Simulation summary

Calculations on caledonite Pb5Cu2(CO3)(SO4)3(OH)6 with r2SCAN+rVV10 yield a hole eff. mass (c direction) of 2.8 m_0 and a hole effective mass along the b axis of 8.9 m_0.
When Mn2Sr2O5 (Pbam) is measured, the volume is 12.58 Å³/atom (diffraction). With r2SCAN+U, we obtain for orthorhombic Mn2Sr2O5 (#55) an average volume per atom of 13 Å³ per atom.